{"formula": "InHfMg₂", "sg": "P4/mmm, #123", "xc": "r2SCAN", "reflectivity for light of wavelength 450 nm [%]": 52, "reflectivity for light of wavelength 550 nm [%]": 57, "reflectivity for light of wavelength 633 nm [%]": 53, "reflectivity for light of wavelength 650 nm [%]": 54}
{"formula": "Sr₆CaZrB₆O₁₈", "sg": "R3̄, #148", "case": "La(Ca)", "xc": "HSE06", "remark": "further charges may be stable", "donor level (+1/0) above E_v [eV]": 5.18, "donor level (+1/0) below E_c [eV]": 0.90}
{"formula": "Zn2Cd2SSeTe2", "sg": "Amm2", "case": "-1.6% biaxial strain in the (001) plane", "xc": "HSE06@PBE", "calculated energy gap [eV]": 1.3}
{"formula": "sodium thioarsenite", "sg": "P2₁3, #198", "case": "Mg(Na), 4a (0.82, 0.82, 0.82), allowed μ_i giving the lowest defect ΔH_f", "xc": "r2SCAN with HSE06 band edges", "remark": "further charges may be stable", "formation energy with the Fermi level at midgap [eV]": 0.96}
{"formula": "Pu₂CeTl₃S₆", "sg": "C2/m, #12", "xc": "HSE06", "calculated energy gap [eV]": 2.3}
{"formula": "Bi₂CaSr₂", "sg": "P3̄m1, #164", "xc": "r2SCAN+rVV10", "formation energy per atom [eV per atom]": -1.0}
{"formula": "Ni₂PtFe", "sg": "Pm, #6", "xc": "r2SCAN", "average volume per atom [Å^3/atom]": 12}
{"formula": "C11b niobium disilicide", "xc": "r2SCAN", "average volume per atom [Å^3/atom]": 15, "measured": "NbSi2 (P6222): volume 14.60 Å³/atom (diffraction)"}
{"formula": "CuCeCsS₃", "sg": "Cmcm, #63", "xc": "HSE06 + SOC", "remark": "The electrons are so heavy that they may hop rather than move in bands, which the calculation assumes", "intrinsic carrier concentration n_i at T = 900 K [cm^-3]": 3.1e+16}
{"formula": "Sr2EuCaMg2", "sg": "I4/mmm", "xc": "MACE-MPA-0 (machine-learned potential)", "remark": "not the ground state", "VRH shear modulus G [GPa]": 9.70, "VRH Young's modulus [GPa]": 24.14, "elastic stiffness c11 [GPa]": 32.50, "elastic stiffness c12 [GPa]": 3.77, "elastic stiffness c13 [GPa]": 13.44, "elastic stiffness c33 [GPa]": 17.27}
{"formula": "Sc₅AsSe₄", "sg": "Immm, #71", "xc": "r2SCAN", "reflectance dip wavelength [nm]": 550, "reflectance at the dip [%]": 11}
{"formula": "Sn₄RuLi", "sg": "I4/mcm, #140", "xc": "r2SCAN", "n(Ru 4d) per atom summed over filled states": 7.6, "occupied Ru 4d band center relative to the Fermi level [eV]": -2.04, "n(Sn 5s) per atom summed over filled states": 1.5, "occupied Sn 5s band center relative to the Fermi level [eV]": -7.03, "n(Sn 5p) per atom summed over filled states": 2.6, "occupied Sn 5p band center relative to the Fermi level [eV]": -3.11}
{"formula": "NH4At2", "sg": "P42/nmc", "xc": "r2SCAN+rVV10", "average volume per atom [Å^3/atom]": 22}
{"formula": "PbGeP₂", "sg": "I4̄2d, #122", "case": "in the unit cell of CdGeP₂", "xc": "SevenNet-l3i5 (machine-learned potential)", "lowest zone-center optical phonon frequency (negative if imaginary) [cm^-1]": -89.16}
{"formula": "filled skutterudite CeFe4P12", "sg": "Im-3", "xc": "PBE", "spin moment of cerium [Bohr magnetons]": 0.00}
{"formula": "BiTa₂K₃O₉", "sg": "P3̄m1, #164", "xc": "HISS", "lowest zone-center optical phonon frequency (negative if imaginary) [cm^-1]": 148.8}
{"formula": "CrMnAs2", "sg": "Pmn21", "xc": "LDA", "magnetization M [μB per atom]": 0.8}
{"formula": "CrMnTlO₆", "sg": "C2, #5", "xc": "r2SCAN+U", "n(Cr 3d) per atom summed over filled states": 3.9, "occupied Cr 3d band center relative to the valence band maximum [eV]": -3.86, "n(O 2p) per atom summed over filled states": 4.8, "occupied O 2p band center relative to the valence band maximum [eV]": -3.19}
{"formula": "Ni3ZnC", "sg": "Pm-3m", "case": "Ga substituting for Zn, 1 in 8", "xc": "HSE06", "DOS within ~0.4 eV of E_F [states/eV per atom]": 0.471}
{"formula": "Cd₂Pt₂Mg₃", "sg": "R3̄m, #166", "case": "in the unit cell of Mg₃Pt₂In₂", "xc": "HSE06", "bulk modulus [GPa]": 84}
{"formula": "ZnNi₃Si₂", "sg": "P6/mmm, #191", "xc": "HSE06", "calculated energy gap [eV]": 0.0}
{"formula": "HgNaSbSe₄", "sg": "I4̄, #82", "case": "in the unit cell of NaHgSbS₄", "xc": "PBEsol", "remark": "without LO-TO splitting", "highest optical phonon frequency at Γ [cm^-1]": 251}
{"formula": "RhZr₂Mg", "sg": "P4mm, #99", "case": "at 1.5 GPa", "xc": "r2SCAN", "a-axis length [Å]": 3.240, "lattice parameter c [Å]": 7.383, "ρ_calc [g/cm³]": 6.635, "nearest-neighbor distance averaged over all atoms [Å]": 2.840, "minimum distance from Rh to its nearest neighbors [Å]": 2.743, "distance from Rh to its farthest first-shell neighbor [Å]": 2.772}
{"formula": "molybdenum mononitride", "sg": "P6₃/mmc, #194", "case": "Ga(Mo) (site 1 of 2), 1/16 substitution", "xc": "vdW-DF3-opt1", "remark": "doubtful: it includes the strain energy of another functional's geometry", "substitutional energy [eV]": 2.3}